- CrV4 [R-3m, no. 166], shear strain of +0.75% between the [11-20] and [0001] directions: PBEsol softest optical mode frequency at q = 0 (negative if unstable) 219.6 cm⁻¹
- CrRh2Zn [P4/mmm]: r²SCAN cell volume per atom 13.4 Å³ per atom
- CaIrIn4 [Pmma]: r²SCAN shortest Ir–In distance 2.62 Å, shortest Ca–Ir distance 3.03 Å
- Fe2Cs6O5 [Cm, no. 8], Ba_Cs (18-fold site), on 1 of 12 sublattice sites: r²SCAN cell parameter a 7.319 Å, cell parameter along the b axis 12.50 Å, c-axis lattice parameter 7.230 Å, mean dopant-site bond length (CN = 2) 2.680 Å, ΔV_atom/V_atom -2.240 %
- Mo3Fe2O8 [P6_3mc, no. 186]: r²SCAN+U cell volume per atom 11.3 Å³ per atom [expt.: volume = 11.20 Å³/atom (diffraction)]
- silver metavanadate (AgVO3) [P2_1/m, no. 11]: r²SCAN Ag 4d electron count per atom (filled states) 9.8, Ag 4d-band center vs. VBM (occupied states) -1.48 eV, V 3d electron count per atom (filled states) 2.9, V 3d-band center vs. VBM (occupied states) -4.07 eV, O 2p electron count per atom (filled states) 4.8, O 2p-band center vs. VBM (occupied states) -3.48 eV
- In3La8 [C2/m, no. 12]: r²SCAN stiffness matrix element C44 31.9 GPa, stiffness matrix element C55 18.9 GPa, stiffness matrix element C66 25.9 GPa, stiffness matrix element C15 0.3 GPa, stiffness matrix element C25 -3.2 GPa, stiffness matrix element C35 -0.5 GPa
- Ga2Ir4FeMg [P4/mmm, no. 123]: r²SCAN real part ε_1 of the complex permittivity for 633 nm light 7.9, imaginary part of the dielectric function at 633 nm 21
- SrCoF4 [Ama2]: HSE06 computed direct gap E_g^dir 5.03 eV
- Ga4Pt3TiY2 [P-4m2, no. 115]: r²SCAN principal component of the electric field gradient at the yttrium site 5.18 ×10²¹ V/m², η_Q(Y) 0.69, principal component of the electric field gradient at the titanium site 0.83 ×10²¹ V/m², η_Q(Ti) 0.00, Ti quadrupolar coupling constant C_Q (absolute value) 4.97 MHz, highest nuclear quadrupole resonance frequency of titanium 1.07 MHz
- IrZn6 [Fm-3m]: r²SCAN principal component of the electric field gradient at the iridium site 0.00 ×10²¹ V/m², principal component of the electric field gradient at the zinc site -7.46 ×10²¹ V/m², η_Q(Zn) 0.80, Zn quadrupolar coupling constant C_Q (absolute value) 22.0 MHz, highest nuclear quadrupole resonance frequency of zinc 6.02 MHz
- PtRhSr6 [Amm2, no. 38]: r²SCAN+rVV10 stiffness matrix element C11 34.3 GPa, stiffness matrix element C12 18.2 GPa, stiffness matrix element C13 10.8 GPa, stiffness matrix element C22 51.6 GPa, stiffness matrix element C23 16.3 GPa, stiffness matrix element C33 29.4 GPa
- cubic GaAs (110)/tetragonal SnO (001) interface: r²SCAN+rVV10 ideal work of separation 0.439 J m⁻², smallest cross-interface atomic separation 2.77 Å, interface dipole (ID) 0.703 eV
- LaMgAgIn [F-43m]: r²SCAN stiffness matrix element C11 76.6 GPa, stiffness matrix element C12 47.2 GPa, stiffness matrix element C44 25.3 GPa
- ordered SrTe0.25S0.75 [R-3m, no. 166], at 600 kelvin: r²SCAN+rVV10 median mean free path of heat-carrying phonons 13 nm, median velocity of the phonons responsible for heat conduction 2.2 km/s, κ-weighted median phonon relaxation time 5.8 ps
- InPb2TlBr6 [R3, no. 146]: r²SCAN+rVV10 mean Bader effective charge Q_B of Tl 0.71 e, mean Bader effective charge Q_B of Pb 1.21 e, mean Bader effective charge Q_B of In 0.75 e, mean Bader effective charge Q_B of Br -0.65 e